Simulation summary

Task: estimate the r²SCAN+U result for copper cobalt chloride (Cu<sub>2</sub>CoCl<sub>4</sub>) in I-42m.
Answer: ⟨V<sub>Bader</sub>⟩(Cu) 14.6 Å3, ⟨V<sub>Bader</sub>⟩(Co) 12.9 Å3 and ⟨V<sub>Bader</sub>⟩(Cl) 27.2 Å3

Q: What does r2SCAN meta-GGA give for copper indium aluminum selenide (Cu<sub>2</sub>InAlSe<sub>4</sub>) in I-42m?
A: The total (electronic + ionic) dielectric constant is 11.

Q: What does Boltzmann equation in PET-MAD, on a structure that the potential relaxed and DFT didn't give for layered lithium cobaltate in R-3m (temperature: 300)?
A: The average κ<sub>L</sub> at 300 K (MLIP, BTE) is 23.29 W/mK, the phonon thermal conductivity in the direction of highest conductivity at 300 K from Boltzmann transport calculations with an ML potential is 31.54 W/mK, the lattice thermal conductivity along the least conductive direction at 300 K (BTE, machine-learned potential) is 6.81 W/mK, the lattice thermal conductivity anisotropy ratio κ<sub>max</sub>/κ<sub>min</sub> at 300 K (BTE, machine-learned potential) is 4.63, the Tr(κ<sub>L</sub>)/3 of the isotope-pure crystal at 300 K from the phonon Boltzmann equation with an ML interatomic potential is 23.61 W/mK and the average fractional linewidth Γ/ω at T = 300 K from the phonon BTE with an ML potential is 1.80 %.
Experiment gives LiCoO2 (R-3m) a thermal conductivity of 4 W/(m K) (polycrystal, 280 K, steady-state).

Q: What does r2SCAN meta-GGA give for MgAg6Zn5 in Immm?
A: The n(Ag 4d) per atom summed over filled states is 9.9, the E<sub>F</sub>-referenced center of mass of the occupied Ag 4d partial DOS is -5.43 eV, the n(Zn 3d) per atom summed over filled states is 10 and the E<sub>F</sub>-referenced center of mass of the occupied Zn 3d partial DOS is -7.82 eV.

Q: What does HSE06 hybrid DFT give for diindium sulfide in Cmcm (-1.5% biaxial strain in the (001) plane)?
A: The lowest zone-center optical phonon frequency (negative if imaginary) is -43.79 cm^-1.

Task: estimate the r²SCAN+U result for yttrium iron oxide (YFe<sub>2</sub>O<sub>5</sub>) in P2<sub>1</sub>/c.
Answer: bulk modulus 167 GPa

Q: What does r2SCAN meta-GGA give for Rh<sub>3</sub>AuGa<sub>2</sub> intermetallic in P4/mmm?
A: The n(Ga 4p) per atom summed over filled states is 2.0 and the E<sub>F</sub>-referenced center of mass of the occupied Ga 4p partial DOS is -4.32 eV.

Task: estimate the r2SCAN meta-GGA result for WO3 in Amm2.
Answer: magnetization M 0.0 Bohr magnetons per atom